- CsTlLu2Se4 in P2/m: HSEsol calculated least direct gap 2.35 eV, density 7.15 g/cm³, energy above competing phases 39 meV/atom
- Lu2Hf2O7 in C2/m: HSE06 calculated least direct gap 5.06 eV, calculated band gap with spin-orbit coupling 5.05 eV, density 10.02 g/cm³, energy above competing phases 69 meV/atom; vs measured: Lu2Hf2O7 (defect-fluorite, Fm-3m): density = 9.95 g/cm³
- ZrSnN2 in R3m: r²SCAN calculated least direct gap 1.80 eV
- KCu3Cd(CN)6 in P312: r²SCAN calculated least direct gap 2.27 eV
- KBe2AsSe in I4mm: HSE06 calculated least direct gap 2.67 eV
- Fe3Al2Si3 in P-1: HSE06 calculated least direct gap 1.16 eV; vs measured: band gap = 0.18 eV (polycrystal, Arrhenius plot of resistivity)
- NaVMoO6 in Cm: r²SCAN calculated least direct gap 3.15 eV
- Sr2Sb2O2Se3 in C2/c: HSE06 calculated least direct gap 1.71 eV; vs measured: Sr2Sb2O2Se3 (P21/c): optical gap = 1.72 eV (at an unstated temperature, by diffuse reflectance, on a powder)
- RbSn2F5 in Fmm2: HSE06 calculated least direct gap 4.40 eV
- SrHCl in P4/nmm: r²SCAN calculated least direct gap 4.41 eV
- Ba2LaBiO6 in I4/m: HSE06 calculated least direct gap 3.79 eV; vs measured: Ba2LaBiO6 (C2/m): band gap = 1.6 eV (optical absorption)
- Sr2(HF2)F5 in P-3m1: HSE06 calculated least direct gap 4.17 eV